alpha-silver(II) fluoride by r²SCAN -> mean Bader charge (Ag) 1.28 e, mean Bader charge (F) -0.64 e
Ba3AlO4 [Pnma] by r²SCAN -> elastic constant (C11) 101 GPa, elastic constant (C12) 44.9 GPa, elastic constant (C13) 36.8 GPa, elastic constant (C22) 122 GPa, elastic constant (C23) 52.8 GPa, elastic constant (C33) 86.0 GPa
Mo0.119Cr0.881Si2 [P6222], random solid solution by HSE -> theoretical least direct gap 1.53 eV, theoretical gap bowing 0.09 eV
TaV5S2 [Immm] by r²SCAN -> elastic constant (C11) 287 GPa, elastic constant (C12) 117 GPa, elastic constant (C13) 71.0 GPa, elastic constant (C22) 348 GPa, elastic constant (C23) 129 GPa, elastic constant (C33) 252 GPa
Gd3Ag3Si2Ge [P-62m] by HSE (remark: doubtful: it includes the strain energy of another functional's geometry) -> energy of mixing from GdAgSi and GdAgGe in the P-62m structure 0.075 meV/atom
MnNiAl2 [R-3m] by r²SCAN -> bulk modulus 128 GPa
Y2Ni4IrGa3 [P-4m2] by r²SCAN -> resistivity times mean free path along worst axis 26.0 ×10⁻¹⁶ Ω m², spin polarisation of current 8 %
Ag4Zn3Al [P4/mmm] by r²SCAN -> volume 15.7 Å³/atom
TaPt4Be3 [P4/mmm] by r²SCAN -> field gradient's asymmetry (Ta) 0.00
quadruple perovskite CeCu3Mn4O12 by r²SCAN+U -> magnetisation 0.65 T, spin polarisation at Fermi level 100 %
YCu2Au4Al [R-3m] by r²SCAN -> elastic constant (C11) 194 GPa, elastic constant (C12) 98.2 GPa, elastic constant (C13) 96.1 GPa, elastic constant (C33) 110 GPa, elastic constant (C44) 22.3 GPa, elastic constant (C14) -20.1 GPa
Nb3Au2 contact on CdS(10-10) by r²SCAN -> interface energy 0.08 J/m²
SrZn2P2 [P-3m1] by r²SCAN -> highest phonon frequency 323 cm-1, highest longitudinal phonon frequency at gamma 321 cm-1, mean phonon frequency 183 cm-1, Debye temperature of the mean phonon frequency 351 K, widest phonon gap 35 cm-1, zero point energy 34.0 meV/atom
alpha-GeTe [R3m], Sn on Ge's site, in the growth that favours it most by r²SCAN+rVV10 with HSE06 band edges -> formation energy with Fermi level in mid gap 0.22 eV
Na4Mn3ZrSe8 [R-3m] by r²SCAN + SOC -> orbital moments (spins along a, Zr) -0.004 μB
Mg3MnS4 [P2/c] by r²SCAN -> rms displacement at 298 K (Mg, a) 0.095 Å, rms displacement at 298 K (Mg, b) 0.095 Å, rms displacement at 298 K (Mg, c) 0.095 Å, rms displacement at 298 K (Mn, a) 0.100 Å, rms displacement at 298 K (Mn, b) 0.100 Å, rms displacement at 298 K (Mn, c) 0.103 Å
Ti2MoTl [P4/mmm] by r²SCAN (remark: the magnetic order is undecided) -> net moment 0.00 μB/atom
CsHgBi (101) surface [Cmcm] by r²SCAN (remark: perhaps lowered by a distortion) -> surface energy 0.16 J/m2
Y4ZrNbZn6 [C2/m] by GGA-PBEsol -> lowest optical phonon at the zone centre (negative if imaginary) 54.94 cm⁻¹
Li8Sr3Ca3CuP3N12 [P21], gap: HSE06, wavelength: 589, thickness: 500 by r²SCAN with independent particles and HSE06's gap -> spread of the onset of absorption between polarisations 0.39 eV, absorption coefficient at 589 nm 0.00 per μm, limiting solar efficiency of a film 500 nm thick 1.2 %, electronic permittivity by independent particles 4.50, Abbe number 19.0
lithium orthogermanate [Cmcm], Li-on-Ge antisite by r²SCAN with HSE06 band edges -> unpaired electrons (charge -1) 2, unpaired electrons (charge -2) 1, unpaired electrons (charge -3) 0.00
WCr5 [Cmmm] by r²SCAN -> nearest neighbours (Cr–Cr) 2.55 Å, nearest neighbours (W–Cr) 2.58 Å
CuMgAlSe3 [Cm] by SevenNet-l3i5 (machine-learned potential) -> bulk modulus 56 GPa
Ag8Se6S [Pm-3] by r²SCAN + SOC -> r2SCAN gap with the coupling 0.23 eV
CaZnCo2F8 [Cmmm] by r²SCAN+U -> highest mode slope 8.1 cm-1/GPa, highest mode Gruneisen parameter 1.63, least Gruneisen parameter of modes from 50 cm-1 -7.7, bulk modulus 101 GPa
potassium lutetium double molybdate [Pbcn] by r²SCAN -> volume 15.2 Å³/atom; vs expt.: volume = 14.95 Å³/atom (100 K, diffraction)
Cs3CdBr6 [Cmc21] by r²SCAN+rVV10 -> theoretical band gap 0.00 eV
ordered Mg2In2.5Al0.5 [P4/m] by r²SCAN -> elastic constant (C11) 66.4 GPa, elastic constant (C12) 40.2 GPa, elastic constant (C13) 34.7 GPa, elastic constant (C33) 79.0 GPa, elastic constant (C44) 13.8 GPa, elastic constant (C66) 14.9 GPa
Nb4W2AgCu [R-3m] by GGA-PBEsol -> lowest optical phonon at the zone centre (negative if imaginary) 85.98 cm⁻¹
Ti4Ni2As3 [Amm2] by r²SCAN -> mean Bader charge (Ti) 1.20 e, mean Bader charge (Ni) -0.28 e, mean Bader charge (As) -1.41 e
LaRu2GaC [Cmcm] by r²SCAN -> states at the Fermi level per eV per atom of its element (La 5d) 0.64, states at the Fermi level per eV per atom of its element (La 4f) 0.095, states at the Fermi level per eV per atom of its element (Ru 4d) 1.29, states at the Fermi level per eV per atom of its element (Ga 4s) 0.043, states at the Fermi level per eV per atom of its element (Ga 4p) 0.42, states at the Fermi level per eV per atom of its element (C 2p) 0.22
CaVP4O12 [C2/c] by r²SCAN+U (remark: without LO-TO splitting) -> top optical phonon 1337 cm-1